r2SCAN+rVV10 predicts that Ca₅Si₂As₂ in No. 64 has a theoretical band gap of 0.2 eV.
HSE12s gives the (110) surface plane of YScRhPt intermetallic in No. 99 (film thickness 4.7 Å) a theoretical band gap of 0.0 eV.
HSE06 gives Na₁₀Co₄O₉ (sodium cobalt oxide) in No. 2 a theoretical band gap of 3.1 eV.
HSE06 predicts that Co₄Pd intermetallic in No. 166 has a theoretical band gap of 0.0 eV.
HSE06 gives a random alloy of LuV0.5Fe0.5O3 in Pnma a theoretical band gap of 2.2 eV.
PBEsol gives the (001) surface of NaReO4 in I41/a (8.7 Å film) a theoretical band gap of 3.5 eV.
HSE06 predicts that ilmenite-type MgGeO₃ has a theoretical band gap of 5.9 eV. Experiment gives MgGeO3 (Pbca) an optical gap of 5.68 eV (polycrystal, 295 K, diffuse reflectance).
r2SCAN+rVV10 predicts that ZrCu₂Ni₂Ga intermetallic in No. 44 has a theoretical band gap of 0.0 eV.
HSE06 gives NaPu2F6 in I4/mmm a theoretical band gap of 0.0 eV.
DD-RSH-CAM with spin-orbit coupling gives CdHfN₂ (cadmium hafnium nitride) in No. 156 a theoretical band gap of 2.1 eV.
HSE06 gives Sr₆Rh₅O₁₅ (strontium rhodium oxide) in No. 155 a theoretical band gap of 1.5 eV.
HSE06 predicts that Au₄CuBi₄ intermetallic in No. 121 (at 4 GPa) has a theoretical band gap of 0.0 eV.
r2SCAN predicts that Sc₂Mg₆N (scandium magnesium nitride) in No. 162 has a theoretical band gap of 0.0 eV.
r2SCAN predicts that Hf3CuSi3 in C2/m has a theoretical band gap of 0.0 eV.
HSEsol predicts that TiZr₃SSe₇ in No. 156 (+1.2% biaxial strain parallel to (0001)) has a theoretical band gap of 0.8 eV.
HSE06 predicts that K3AuSn4 in Pmmn has a theoretical band gap of 0.7 eV.